First-principles data

- BeHg3Te3S (space group R3m): r2SCAN effective mass of electrons 0.07 m_0
- UPaCe2N4 (space group #10): r2SCAN magnetic moment 0.00 μB/atom
- InIrRuY2 (space group #44): r2SCAN average QTAIM atomic volume of Y 15.7 Å^3, average QTAIM atomic volume of Ru 25.5 Å^3, average QTAIM atomic volume of Ir 28.1 Å^3, average QTAIM atomic volume of In 22.6 Å^3
- BNbO4 (space group #82): LDA+U (remark: without LO-TO splitting) maximum zone-center phonon frequency (no LO-TO splitting) 1150 cm^-1
- Sc2Ba3F12 (space group #127), at 300 K: r2SCAN wavenumber below which vibrational modes carry 50% of the heat current 45 cm^-1, wavenumber below which vibrational modes carry 90% of the heat current 252 cm^-1
- HgCu2SrBa2O6 (space group #123): r2SCAN+U heat of formation -1.92 eV per atom
- SnGe2F8 (space group C2/m), holes: r2SCAN+SOC maximum power factor divided by relaxation time at 300 K 19 ×10¹⁰ W/(m K² s), maximum power factor divided by relaxation time at 600 K 25 ×10¹⁰ W/(m K² s), maximum power factor divided by relaxation time at 900 K 26 ×10¹⁰ W/(m K² s)
- Hg6K (space group #62): r2SCAN occupation n_3p per K atom 6.0, potassium 3p band centre (filled states only, Fermi level at zero) -15.34 eV, occupation n_5d per Hg atom 10, mercury 5d band centre (filled states only, Fermi level at zero) -7.31 eV
- TiIrGe (space group P-62c): r2SCAN R at λ = 450 nm 54 %, R at λ = 550 nm 52 %, R at λ = 633 nm 55 %, R at λ = 650 nm 55 %
- Bi2SO5 (space group #7): r2SCAN+rVV10 volumetric mass density 7.96 g/cm^3, energy relative to competing phases 13 meV per atom, cohesive energy Ec 4.27 eV per atom
- cubic perovskite calcium ruthenium trioxide: HSE06 volume per atom 11.6 Å³/atom [lab value: CaRuO3 (Pnma): volume 11.29 Å³/atom (diffraction)]
- In(101) on Pd2Si(11−21) (Fe2P structure): r2SCAN+rVV10 interfacial distance 2.03 angstrom
- AlB2N3 (space group #8), at 10 GPa: LDA calculated minimum direct band gap 3.169 eV
- LaFe12B6 (space group R-3m): r2SCAN+DMFT at 600 K with a fixed double counting magnetic-ion contribution to the states at the poorer edge of the DMFT gap (0 if there is no gap or a wide band sets it) 0.00 %, mean persistent Fe moment (DMFT) 0.66 Bohr magnetons
- ScNi15Al4 (space group P4/mmm): r2SCAN+SOC spin magnetization 0.22 T
- Li2RhIn (space group F-43m): r2SCAN elastic constant C11 92.5 GPa, elastic constant C12 70.6 GPa, elastic constant C44 47.7 GPa